Task: estimate the r²SCAN result for Ru2SnZr (P4/mmm, No. 123).
Answer: energy above hull 73 meV/atom, cohesive energy 5.97 eV/atom, states at Fermi level 0.09 per eV per atom, unenhanced Sommerfeld coefficient 0.88 mJ/(mol K²), density 10.27 g/cm³ and formation energy with spin-orbit coupling -0.579 eV/atom

Q: What does r²SCAN give for T2-Al2C2Mg?
A: The lowest optical phonon at the zone centre (negative if imaginary) is 221.5 cm⁻¹, the mean linear thermal expansion coefficient at 300 K is 8.767 10⁻⁶/K, the thermal expansion coefficient across the c axis at 300 K is 5.240 10⁻⁶/K, the thermal expansion coefficient along the c axis at 300 K is 15.82 10⁻⁶/K, the mean Grüneisen parameter at 300 K is 1.469 and the heat capacity at constant pressure at 300 K is 87.50 J/(mol K).

Q: What does PBEsol+DMFT give for Co5Ti (F-43m, No. 216) (+2.25% biaxial strain in (001), no Poisson relaxation)?
A: The electronic heat capacity coefficient γ is 94.38 mJ/(mol K²).

Task: estimate the r²SCAN result for Mg2Pd8Ta (C2/m, No. 12).
Answer: energy above hull 79 meV/atom, cohesive energy 4.50 eV/atom, states at Fermi level 0.51 per eV per atom, unenhanced Sommerfeld coefficient 13.2 mJ/(mol K²), density 10.64 g/cm³ and formation energy with spin-orbit coupling -0.485 eV/atom

Task: estimate the r²SCAN result for BaZn (Pm-3m, No. 221).
Answer: isochoric heat capacity (50 K) 36.0 J/(mol K), isochoric heat capacity (100 K) 45.8 J/(mol K), isochoric heat capacity (200 K) 48.8 J/(mol K), isochoric heat capacity (298 K) 49.4 J/(mol K), isochoric heat capacity (600 K) 49.8 J/(mol K) and isochoric heat capacity (1000 K) 49.8 J/(mol K)

Task: estimate the PBEsol+DMFT result for As2Mo (Fd-3m, No. 227).
Answer: electronic heat capacity coefficient γ 5.577 mJ/(mol K²)

Q: What does PBEsol+DMFT give for the (110) surface plane of IrRh (Pmmn, No. 59) (4.4 Å thick layer)?
A: The electronic heat capacity coefficient γ is 8.936 mJ/(mol K²).

Q: What does PBEsol give for C3Mg2 (C2/m, No. 12)?
A: The lowest optical phonon at the zone centre (negative if imaginary) is 229.8 cm⁻¹, the mean linear thermal expansion coefficient at 300 K is 11.15 10⁻⁶/K, the mean Grüneisen parameter at 300 K is 1.402, the heat capacity at constant pressure at 300 K is 87.80 J/(mol K) and the entropy at 298.15 K is 76.00 J/(mol K).

Q: What does PBEsol+DMFT give for Cu2Pd4SiY (R-3m, No. 166)?
A: The electronic heat capacity coefficient γ is 8.512 mJ/(mol K²).

Task: estimate the r2SCAN+rVV10 result for a-(In2O3)0.279(ZnO)0.529(Ga2O3)0.191 (remark: a learned potential made the glass).
Answer: vibrational entropy at 300 K 2.66 k_B per atom and zero-point energy 61.9 meV/atom

Q: What does r²SCAN give for CoInLa3 (Pm-3m, No. 221)?
A: The energy above hull is 38 meV/atom, the cohesive energy is 4.08 eV/atom, the states at Fermi level is 0.82 per eV per atom, the unenhanced Sommerfeld coefficient is 9.65 mJ/(mol K²) and the density is 6.58 g/cm³.

Task: estimate the r²SCAN result for Cu2In9Y3 (Immm, No. 71).
Answer: energy above hull 101 meV/atom, cohesive energy 3.33 eV/atom, states at Fermi level 0.37 per eV per atom, unenhanced Sommerfeld coefficient 12.2 mJ/(mol K²) and density 7.33 g/cm³

Q: What does r²SCAN give for CaPt4Sc3 (P4/mmm, No. 123)?
A: The energy above hull is 47 meV/atom, the cohesive energy is 5.81 eV/atom, the states at Fermi level is 0.48 per eV per atom, the unenhanced Sommerfeld coefficient is 9.12 mJ/(mol K²), the density is 10.8 g/cm³ and the formation energy with spin-orbit coupling is -1.160 eV/atom.

Q: What does r2SCAN+U give for Mn2FeCr3O8 (R-3m)?
A: The vibrational entropy (50 K) is 8 J/(mol K), the vibrational entropy (100 K) is 41 J/(mol K), the vibrational entropy (200 K) is 136 J/(mol K), the vibrational entropy (298 K) is 227 J/(mol K), the vibrational entropy (600 K) is 434 J/(mol K) and the vibrational entropy (1000 K) is 605 J/(mol K).

Q: What does r²SCAN give for Ag4P10Sn (R3m, No. 160)?
A: The vibrational entropy (50 K) is 52 J/(mol K), the vibrational entropy (100 K) is 148 J/(mol K), the vibrational entropy (200 K) is 310 J/(mol K), the vibrational entropy (298 K) is 434 J/(mol K), the vibrational entropy (600 K) is 675 J/(mol K) and the vibrational entropy (1000 K) is 862 J/(mol K).

Task: estimate the PBEsol+DMFT result for Fe2Mn6Pd (C2/m, No. 12) (remark: not the ground state).
Answer: electronic heat capacity coefficient γ 86.670 mJ/(mol K²)

Task: estimate the r2SCAN+U, harmonic, at constant volume result for Ni4(PO4)3 (P21/c).
Answer: harmonic heat capacity at 298 K by r2SCAN+U 319 J/(mol K)

Task: estimate the first-order quasi-harmonic phonons in HSE06+D3 (with r2SCAN's k-mesh correction) result for Ga2AlTe3 (C2/m) (remark: relaxed again to an a axis 10% shorter than its try's).
Answer: mean linear thermal expansion at 300 K by HSE06 9.0 10⁻⁶/K, mean Grüneisen parameter at 300 K by HSE06 0.52, heat capacity at constant pressure at 300 K by HSE06 141.0 J/(mol K) and thermal pressure coefficient at 300 K by HSE06 0.70 MPa/K

Q: What does r²SCAN give for the compound Pd3Sn?
A: The volume change on forming from the elements is -11.4 %, the heat of formation is -208.8 kJ/mol and the energy above competing phases is -40 kJ/mol.

Task: estimate the r2SCAN+rVV10 result for P2S7 (P21/c).
Answer: isochoric heat capacity (50 K) 52.2 J/(mol K), isochoric heat capacity (100 K) 100.8 J/(mol K), isochoric heat capacity (200 K) 158.4 J/(mol K), isochoric heat capacity (298 K) 186.3 J/(mol K), isochoric heat capacity (600 K) 213.3 J/(mol K) and isochoric heat capacity (1000 K) 220.5 J/(mol K)

Task: estimate the a learned potential, harmonic, on a structure that the potential relaxed and DFT didn't result for GeN2Ti3 (P63/mmc, No. 194) (element: Ge, at: M).
Answer: ratio of the lowest phonon gap's upper edge to its lower (1 if there is no gap) by a learned potential 1.55, zero-point energy by a learned potential 64.0 meV per atom, vibrational entropy at 298 K by a learned potential 112.2 J/(mol K), lowest phonon at M (negative if imaginary) by a learned potential 109 cm⁻¹, mean frequency of Ge's vibrations by a learned potential 164 cm⁻¹ and root-mean-square displacement of Ge along one axis at 298 K by a learned potential 0.075 Å

Q: What does r²SCAN give for AsNi2Sn (Pmmn, No. 59)?
A: The energy above hull is 0.0 meV/atom, the cohesive energy is 4.14 eV/atom, the states at Fermi level is 0.62 per eV per atom, the unenhanced Sommerfeld coefficient is 5.84 mJ/(mol K²), the density is 8.38 g/cm³ and the formation energy with spin-orbit coupling is -0.283 eV/atom.

Task: estimate the PBEsol result for CdP2 (I4122, No. 98).
Answer: mean linear thermal expansion coefficient at 300 K 7.534 10⁻⁶/K, mean Grüneisen parameter at 300 K 0.713, heat capacity at constant pressure at 300 K 66.36 J/(mol K) and entropy at 298.15 K 90.54 J/(mol K)
When CdP2 (P43212) is measured, the heat capacity is 68.19 J/(mol K) (300 K).

Q: What does r²SCAN give for CaPtSc (Pnma, No. 62)?
A: The energy above hull is 0.0 meV/atom, the cohesive energy is 4.87 eV/atom, the states at Fermi level is 0.87 per eV per atom, the unenhanced Sommerfeld coefficient is 6.12 mJ/(mol K²), the density is 6.67 g/cm³ and the formation energy with spin-orbit coupling is -0.936 eV/atom.

Q: What does r2SCAN, quasi-harmonic to first order, at constant pressure, with the electrons' part, if any give for A15 Mo3Sn?
A: The heat capacity at constant pressure at 300 K by r2SCAN is 96.0 J/(mol K).

Q: What does harmonic phonons in HSE06 (as a correction to r2SCAN's) give for MgS2 (Pa-3, No. 205)?
A: The ratio of the lowest phonon gap's upper edge to its lower (1 if there is no gap) by HSE06 is 1.45, the zero-point energy by HSE06 is 46.9 meV per atom, the vibrational entropy at 298 K by HSE06 is 72.9 J/(mol K) and the harmonic heat capacity at 298 K by HSE06 is 65.4 J/(mol K).

Task: estimate the r²SCAN result for As4Li5Si2 (C2/m, No. 12).
Answer: energy above hull 47 meV/atom, cohesive energy 3.15 eV/atom, states at Fermi level 0.07 per eV per atom, unenhanced Sommerfeld coefficient 1.8 mJ/(mol K²) and density 3.17 g/cm³

Task: estimate the PET-MAD, harmonic, on a structure that the potential relaxed and DFT didn't result for AlS3Sr2 (P21, No. 4).
Answer: ratio of the lowest phonon gap's upper edge to its lower (1 if there is no gap) by a learned potential 1.04, zero-point energy by a learned potential 36.1 meV per atom and vibrational entropy at 298 K by a learned potential 187.8 J/(mol K)

Task: estimate the r²SCAN result for Nb2Ru5Si (Pbam).
Answer: energy above hull 0.0 meV/atom, cohesive energy 6.57 eV/atom, states at Fermi level 0.54 per eV per atom, unenhanced Sommerfeld coefficient 10.08 mJ/(mol K²) and density 10.47 g/cm³

Task: estimate the r2SCAN+rVV10 result for Np3Rb4S10 (I4/mmm, No. 139).
Answer: energy above hull 120 meV/atom, cohesive energy 4.33 eV/atom, states at Fermi level 0.38 per eV per atom, unenhanced Sommerfeld coefficient 15.3 mJ/(mol K²), density 4.64 g/cm³ and formation energy with spin-orbit coupling -1.475 eV/atom

Task: estimate the PET-OMAD-S (machine-learned potential) result for GeSiN2O (Cc).
Answer: lowest optical phonon at the zone centre (negative if imaginary) 177.8 cm⁻¹, mean linear thermal expansion coefficient at 300 K -0.449 10⁻⁶/K, mean Grüneisen parameter at 300 K -0.078, heat capacity at constant pressure at 300 K 77.60 J/(mol K) and entropy at 298.15 K 67.75 J/(mol K)

Q: What does PBEsol+DMFT give for Fe4MgTi (F-43m, No. 216) (ε_[111] = -0.5%, uniaxial)?
A: The electronic heat capacity coefficient γ is 64.56 mJ/(mol K²).